DFT results

[r2SCAN] PtGe [C2/m]: formation energy per atom = -0.4 eV atom⁻¹; vs measured: PtGe (Pnma): formation enthalpy = -91 kJ/mol, or -0.47 eV per atom (by direct synthesis calorimetry)
[MACE-MPA-0 (machine-learned potential)] TiTa2Cr [P4/mmm]: formation energy per atom = 0.0 eV atom⁻¹
[r2SCAN+U+rVV10] CsRbCo2Br8 [P-1]: formation energy per atom = -0.9 eV atom⁻¹
[PBEsol] HfMn2AsP [P4/mmm], 1 + 1 superlattice: formation energy per atom = -0.6 eV atom⁻¹
[r2SCAN+rVV10] C15H15FN4O4 [P-1]: formation energy per atom = -0.3 eV atom⁻¹
[LDA] WReTe4 [R3m]: formation energy per atom = 0.1 eV atom⁻¹
[r2SCAN+rVV10] sulvanite-type Cu3TaSe4 [P-43m]: formation energy per atom = -0.6 eV atom⁻¹
[r2SCAN] Hf2Ti2As [P-3m1]: formation energy per atom = -0.2 eV atom⁻¹
[vdW-DF-cx] PdNiAuIn [Pmmm]: formation energy per atom = -0.2 eV atom⁻¹
[r2SCAN] BaAg4Se3 [Cmcm]: formation energy per atom = -0.7 eV atom⁻¹
[PBEsol] rocksalt YN: formation energy per atom = -1.9 eV atom⁻¹; vs measured: formation enthalpy = -71.5 kcal/mol (fcc, 298 K)
[r2SCAN] Sr2FeMoO6 [I4/m]: formation energy per atom = -2.6 eV atom⁻¹
[r2SCAN+rVV10] Bi2CrS4 [P-1]: formation energy per atom = -0.6 eV atom⁻¹
[r2SCAN] MnPd12Bi3 [P4/mmm]: formation energy per atom = -0.3 eV atom⁻¹
[r2SCAN+rVV10] AgAlS2 [P3m1]: formation energy per atom = -0.8 eV atom⁻¹
[LDA] AgNi [Cmmm] (remark: doubtful: it includes the strain energy of another functional's geometry): formation energy per atom = 0.2 eV atom⁻¹
[MS-PBEl] HfSi3CGe3 [R3m] (remark: doubtful: it includes the strain energy of another functional's geometry): formation energy per atom = 0.0 eV atom⁻¹
[r2SCAN] NdRhSi3 [I4mm]: formation energy per atom = -0.8 eV atom⁻¹
[PBEsol] Ta3AsP2 [Fdd2]: formation energy per atom = -0.9 eV atom⁻¹
[r2SCAN] Sr5BeNb36O96 [Pm]: formation energy per atom = -2.9 eV atom⁻¹
[PBEsol] IrCu6 [R-3m]: formation energy per atom = 0.0 eV atom⁻¹
[r2SCAN] V2Co5GaB2 [P4/mbm]: formation energy per atom = -0.3 eV atom⁻¹
[PET-MAD-S 1.6+D3(BJ) (machine-learned potential)] Bi4SeSTe4 [C2/m], C2/m order with 67% unlike pairs: formation energy per atom = -0.3 eV atom⁻¹
[MS2] orthorhombic Ba2SiO4: formation energy per atom = -3.1 eV atom⁻¹; vs measured: formation enthalpy = -2297 kJ/mol (298 K, calorimetry)
[r2SCAN+rVV10] TaIr [P4/mmm]: formation energy per atom = -0.6 eV atom⁻¹
[r2SCAN+U] GdV(PO4)2 [C2]: formation energy per atom = -2.9 eV atom⁻¹
[r2SCAN+rVV10] Hg3ZrSe2Br6 [P21/c]: formation energy per atom = -0.9 eV atom⁻¹
[r2SCAN] CsRb5BaSi8O20 [Pm]: formation energy per atom = -2.8 eV atom⁻¹
[r2SCAN] RhCu4Zn5 [P4/mmm]: formation energy per atom = -0.2 eV atom⁻¹
[r2SCAN+D4] InGa3P3As [Cm] (remark: doubtful: it includes the strain energy of another functional's geometry): formation energy per atom = -0.4 eV atom⁻¹
[LDA] Mg2SiSe4 [Fd-3m]: formation energy per atom = -0.8 eV atom⁻¹
[r2SCAN] Pt12Si3Ge [Cm]: formation energy per atom = -0.5 eV atom⁻¹